Calculated properties

Within r2SCAN, Sr2MgIn12 (P4/nbm) is found to have an energy above hull of 19 meV/atom, a cohesive energy of 2.55 eV/atom, a states at Fermi level of 0.21 per eV per atom, an unenhanced Sommerfeld coefficient of 7.5 mJ/(mol K²) and a density of 6.17 g/cm³.

the indium rhodium sulfide InRh4S8 (#216) was studied in r2SCAN, where its energy above hull equals 46 meV/atom, its cohesive energy equals 4.27 eV/atom, its states at Fermi level equals 0.70 per eV per atom, its unenhanced Sommerfeld coefficient equals 21.4 mJ/(mol K²) and its density equals 5.05 g/cm³.

Within r2SCAN, Y6GeS5 (#12) is found to have an energy above hull of 2 meV/atom, a cohesive energy of 5.73 eV/atom, a states at Fermi level of 0.35 per eV per atom, an unenhanced Sommerfeld coefficient of 10.0 mJ/(mol K²) and a density of 4.84 g/cm³.

La2Zn2Sn3 intermetallic (#63) was studied in r2SCAN, where its energy above hull equals 66 meV/atom, its cohesive energy equals 3.54 eV/atom, its states at Fermi level equals 0.22 per eV per atom, its unenhanced Sommerfeld coefficient equals 3.71 mJ/(mol K²), its density equals 6.98 g/cm³ and its formation energy with spin-orbit coupling equals -0.602 eV/atom.

SrCa2 intermetallic (#139) was studied in r2SCAN, where its energy above hull equals 22 meV/atom, its states at Fermi level equals 1.33 per eV per atom, its unenhanced Sommerfeld coefficient equals 9.36 mJ/(mol K²) and its density equals 1.96 g/cm³.

La2Ni3RuSb4 (P-4m2) was studied in r2SCAN, where its energy above hull equals 46 meV/atom, its cohesive energy equals 4.51 eV/atom, its states at Fermi level equals 0.46 per eV per atom, its unenhanced Sommerfeld coefficient equals 10.8 mJ/(mol K²), its density equals 8.38 g/cm³ and its formation energy with spin-orbit coupling equals -0.682 eV/atom.

Within r2SCAN, RhPd2Pt8 intermetallic (#12) is found to have an energy above hull of 7 meV/atom, a cohesive energy of 5.40 eV/atom, a states at Fermi level of 1.38 per eV per atom, an unenhanced Sommerfeld coefficient of 35.8 mJ/(mol K²), a density of 18.73 g/cm³ and a formation energy with spin-orbit coupling of -0.028 eV/atom.

Within r2SCAN, ScFe2Al10 intermetallic (#63) is found to have an energy above hull of 20 meV/atom, a cohesive energy of 4.06 eV/atom, a states at Fermi level of 0.30 per eV per atom, an unenhanced Sommerfeld coefficient of 9.4 mJ/(mol K²) and a density of 3.66 g/cm³.

In the lab, LaRh3Si2 (Imma) shows a Sommerfeld coefficient of 3 mJ/(mol K²) (below about 7 K, from the heat capacity, on a polycrystal). Within r2SCAN, LaRh3Si2 (Imma) is found to have an energy above hull of 0.0 meV/atom, a cohesive energy of 6.05 eV/atom, a states at Fermi level of 0.16 per eV per atom, an unenhanced Sommerfeld coefficient of 2.28 mJ/(mol K²) and a density of 8.49 g/cm³.

NbZn2In intermetallic (#123) was studied in r2SCAN, where its energy above hull equals 25 meV/atom, its cohesive energy equals 3.09 eV/atom, its states at Fermi level equals 0.23 per eV per atom, its unenhanced Sommerfeld coefficient equals 2.16 mJ/(mol K²) and its density equals 8.43 g/cm³.

C12H2AgCl2N4 (#13) was studied in r2SCAN+rVV10, where its energy above hull equals 454 meV/atom, its cohesive energy equals 5.55 eV/atom, its states at Fermi level equals 0.09 per eV per atom, its unenhanced Sommerfeld coefficient equals 4.6 mJ/(mol K²) and its density equals 2.41 g/cm³.

Within r2SCAN, AlZn2CuIr2Zr3 (#38) is found to have an energy above hull of 17 meV/atom, a cohesive energy of 5.34 eV/atom, a states at Fermi level of 0.57 per eV per atom, an unenhanced Sommerfeld coefficient of 12.06 mJ/(mol K²), a density of 9.66 g/cm³ and a formation energy with spin-orbit coupling of -0.697 eV/atom.

Yb2MgSi2 (P4/mbm) was studied in r2SCAN, where its energy above hull equals 17 meV/atom, its cohesive energy equals 3.62 eV/atom, its states at Fermi level equals 1.47 per eV per atom, its unenhanced Sommerfeld coefficient equals 17.35 mJ/(mol K²), its density equals 6.52 g/cm³ and its formation energy with spin-orbit coupling equals -0.629 eV/atom.

Within r2SCAN, Ni2Ca2Ge2N (#12) is found to have an energy above hull of 78 meV/atom, a cohesive energy of 4.33 eV/atom, a states at Fermi level of 0.55 per eV per atom, an unenhanced Sommerfeld coefficient of 9.10 mJ/(mol K²) and a density of 5.16 g/cm³.

SrCaNi intermetallic (#11) was studied in r2SCAN+rVV10, where its energy above hull equals 44 meV/atom, its cohesive energy equals 3.04 eV/atom, its states at Fermi level equals 0.70 per eV per atom, its unenhanced Sommerfeld coefficient equals 4.95 mJ/(mol K²) and its density equals 3.23 g/cm³.

MoRh2Cu intermetallic (#59) was studied in r2SCAN, where its energy above hull equals 43 meV/atom, its cohesive energy equals 5.25 eV/atom, its states at Fermi level equals 0.46 per eV per atom, its unenhanced Sommerfeld coefficient equals 4.28 mJ/(mol K²) and its density equals 11.17 g/cm³.

Within r2SCAN, VNi2Cu (P4/mmm) is found to have an energy above hull of 90 meV/atom, a cohesive energy of 4.55 eV/atom, a states at Fermi level of 0.93 per eV per atom, an unenhanced Sommerfeld coefficient of 8.72 mJ/(mol K²) and a density of 8.55 g/cm³.

Sc3NiRu2In3 (P-62m) was studied in r2SCAN, where its energy above hull equals 62 meV/atom, its cohesive energy equals 4.52 eV/atom, its states at Fermi level equals 0.83 per eV per atom, its unenhanced Sommerfeld coefficient equals 17.64 mJ/(mol K²) and its density equals 7.49 g/cm³.

Mg8Ru intermetallic (#139) was studied in r2SCAN, where its energy above hull equals 47 meV/atom, its cohesive energy equals 2.21 eV/atom, its states at Fermi level equals 0.29 per eV per atom, its unenhanced Sommerfeld coefficient equals 6.12 mJ/(mol K²) and its density equals 2.70 g/cm³.

Within r2SCAN, VAl5 intermetallic (#182) is found to have an energy above hull of 50 meV/atom, a cohesive energy of 3.95 eV/atom, a states at Fermi level of 0.47 per eV per atom, an unenhanced Sommerfeld coefficient of 6.60 mJ/(mol K²) and a density of 3.41 g/cm³.

Within r2SCAN, YSc6Hf2 intermetallic (#187) is found to have an energy above hull of 66 meV/atom, a cohesive energy of 4.49 eV/atom, a states at Fermi level of 0.73 per eV per atom, an unenhanced Sommerfeld coefficient of 15.57 mJ/(mol K²), a density of 5.24 g/cm³ and a formation energy with spin-orbit coupling of 0.062 eV/atom.

Within r2SCAN+rVV10, AgSbTeSe (Cm) is found to have an energy above hull of 80 meV/atom, a cohesive energy of 2.89 eV/atom, a states at Fermi level of 0.018 per eV per atom, an unenhanced Sommerfeld coefficient of 0.16 mJ/(mol K²), a density of 6.64 g/cm³ and a formation energy with spin-orbit coupling of -0.095 eV/atom.

Within r2SCAN, Pd4InSn intermetallic (#12) is found to have an energy above hull of 77 meV/atom, a cohesive energy of 4.15 eV/atom, a states at Fermi level of 0.37 per eV per atom, an unenhanced Sommerfeld coefficient of 5.28 mJ/(mol K²), a density of 10.98 g/cm³ and a formation energy with spin-orbit coupling of -0.465 eV/atom.

Within r2SCAN, BaYZn2 intermetallic (#123) is found to have an energy above hull of 86 meV/atom, a cohesive energy of 2.53 eV/atom, a states at Fermi level of 0.69 per eV per atom, an unenhanced Sommerfeld coefficient of 6.52 mJ/(mol K²) and a density of 5.41 g/cm³.